Na6FeBr2Cl6 [Fm-3m]
functional: r²SCAN+U+rVV10
Neel temperature: 0.32 K
mean field temperature: 0.74 K
Curie Weiss temperature: -1.9 K

Cu3(SeO3)2Cl2 [P-1]
functional: r²SCAN+U
Neel temperature: 29 K
mean field temperature: 88 K
Curie Weiss temperature: -82 K
magnon bandwidth: 40 meV
fastest magnon speed: 13 km/s
slowest magnon speed: 4.8 km/s

Ba3Sn2MoO9 [C2/m]
functional: r²SCAN+U
Neel temperature: 8.4 K
mean field temperature: 21 K
Curie Weiss temperature: -23 K
magnon bandwidth: 5.7 meV
fastest magnon speed: 4.4 km/s

C3H6MnN4O4 [Pca21]
functional: r²SCAN+rVV10
Neel temperature: 10 K
mean field temperature: 19 K
Curie Weiss temperature: -20 K
magnon bandwidth: 2.0 meV
fastest magnon speed: 1.5 km/s

CaNi2(PO4)2 [R-3]
functional: r²SCAN+U
Neel temperature: 13 K
mean field temperature: 23 K
Curie Weiss temperature: -22 K
magnon bandwidth: 5.9 meV
fastest magnon speed: 3.3 km/s
slowest magnon speed: 0.29 km/s

KOsH2Cl8 [P-1]
functional: r²SCAN+rVV10
Neel temperature: 45 K
mean field temperature: 69 K
Curie Weiss temperature: -69 K
magnon bandwidth: 12 meV
fastest magnon speed: 8.6 km/s
slowest magnon speed: 4.3 km/s

MnGaF5·2H2O [Imma]
functional: r²SCAN+U
Neel temperature: 2.3 K
mean field temperature: 3.2 K
Curie Weiss temperature: -3.3 K
magnon bandwidth: 0.35 meV
fastest magnon speed: 0.19 km/s
slowest magnon speed: 0.13 km/s

NiVSe3 [Ama2]
functional: DFT (r2SCAN)
Neel temperature: 158 K
mean field temperature: 226 K
Curie Weiss temperature: 194 K
magnon bandwidth: 209 meV

V2CuGa [P4/mmm]
functional: DFT (r2SCAN)
remark: The state that began with all its spins parallel has lost its moments, and lies 128 meV per spin above this order in r2SCAN, which is far less than parallel spins do in the model. So its spins don't follow the model, and none of these values can be relied on
Neel temperature: 1010 K
mean field temperature: 1390 K
Curie Weiss temperature: -1150 K
magnon bandwidth: 533 meV
fastest magnon speed: 130 km/s
slowest magnon speed: 95 km/s

V2PdPt [P4/mmm]
functional: DFT (r2SCAN)
remark: The state that began with all its spins parallel has lost its moments, and lies 54 meV per spin above this order in r2SCAN, which is far less than parallel spins do in the model. So its spins don't follow the model, and none of these values can be relied on
Neel temperature: 339 K
mean field temperature: 523 K
Curie Weiss temperature: -1210 K
magnon bandwidth: 249 meV
fastest magnon speed: 84 km/s

CaIrO3-type NaCoF3
functional: r²SCAN+U
Neel temperature: 24 K
mean field temperature: 53 K
Curie Weiss temperature: -19 K
magnon bandwidth: 12 meV
fastest magnon speed: 3.5 km/s
slowest magnon speed: 0.36 km/s
measured: NaCoF3 (Pnma): Néel temperature = 74 K (neutron diffraction), Curie-Weiss temperature = -207 K

CaFeSi [P4/nmm]
functional: DFT (r2SCAN)
Neel temperature: 297 K
mean field temperature: 512 K
Curie Weiss temperature: -668 K
magnon bandwidth: 333 meV
fastest magnon speed: 100 km/s
slowest magnon speed: 23 km/s

clinopyroxene CaFeGe2O6
functional: r²SCAN+U
Neel temperature: 22 K
mean field temperature: 37 K
Curie Weiss temperature: 17 K
magnon bandwidth: 8.2 meV
fastest magnon speed: 1.0 km/s
slowest magnon speed: 0.80 km/s

Co2P2O7 (cobalt pyrophosphate) [C2/c]
functional: r²SCAN+U
Neel temperature: 9.6 K
mean field temperature: 19 K
Curie Weiss temperature: -3.4 K

high-temperature tetragonal lanthanum cuprate
functional: DFT (r2SCAN)
Neel temperature: 256 K
mean field temperature: 475 K
magnon bandwidth: 520 meV
fastest magnon speed: 170 km/s
measured: Néel temperature = 325 K (K2NiF4 type)

C2H3MnN9O [P21/c]
functional: r²SCAN+rVV10
Neel temperature: 12 K
mean field temperature: 18 K
Curie Weiss temperature: -18 K
magnon bandwidth: 1.9 meV
fastest magnon speed: 1.2 km/s
slowest magnon speed: 0.48 km/s

Y2FeCuC [P4/mmm]
functional: DFT (r2SCAN)
Neel temperature: 562 K
mean field temperature: 921 K
magnon bandwidth: 378 meV
fastest magnon speed: 81 km/s
slowest magnon speed: 53 km/s

Tl2MnGaO6 [P1]
functional: DFT (r2SCAN)
Neel temperature: 26 K
mean field temperature: 36 K
Curie Weiss temperature: 10 K
magnon bandwidth: 7.6 meV
fastest magnon speed: 1.8 km/s
slowest magnon speed: 0.83 km/s

CuMnVO4 [Cmcm]
functional: r²SCAN+U
Neel temperature: 20 K
mean field temperature: 38 K
Curie Weiss temperature: -21 K
magnon bandwidth: 4.1 meV
fastest magnon speed: 1.4 km/s
slowest magnon speed: 0.63 km/s
measured: Néel temperature = 20 K (for Mn, roughly, of the Mn moments, by magnetic susceptibility and heat capacity)

MoF3 (molybdenum trifluoride) [R-3c]
functional: r²SCAN+U
Neel temperature: 42 K
mean field temperature: 57 K
Curie Weiss temperature: -52 K
magnon bandwidth: 10 meV
fastest magnon speed: 3.6 km/s
measured: Néel temperature = 185 K (NMR)

Zn2FeTaO6 [P21/m]
functional: DFT (r2SCAN)
Neel temperature: 142 K
mean field temperature: 296 K
Curie Weiss temperature: -298 K
magnon bandwidth: 34 meV
fastest magnon speed: 18 km/s
slowest magnon speed: 7.2 km/s

BiMnO(AsO4) [P-1]
functional: r²SCAN+U
Neel temperature: 12 K
mean field temperature: 19 K
Curie Weiss temperature: -15 K
magnon bandwidth: 2.3 meV
fastest magnon speed: 1.3 km/s
slowest magnon speed: 0.30 km/s

BaLaNiSe3 [Cmcm]
functional: DFT (r2SCAN)
remark: With all its spins parallel, the crystal lies 43 meV per spin above this order in r2SCAN+rVV10, which is far more than in the model. So its spins don't follow the model, and none of these values can be relied on
Neel temperature: 9.4 K
mean field temperature: 30 K
magnon bandwidth: 21 meV
fastest magnon speed: 6.9 km/s

Tl2CrCl5 [P4/mmm]
functional: r²SCAN+U+rVV10
Neel temperature: 25 K
mean field temperature: 69 K
Curie Weiss temperature: -74 K
magnon bandwidth: 12 meV
fastest magnon speed: 7.8 km/s
slowest magnon speed: 2.6 km/s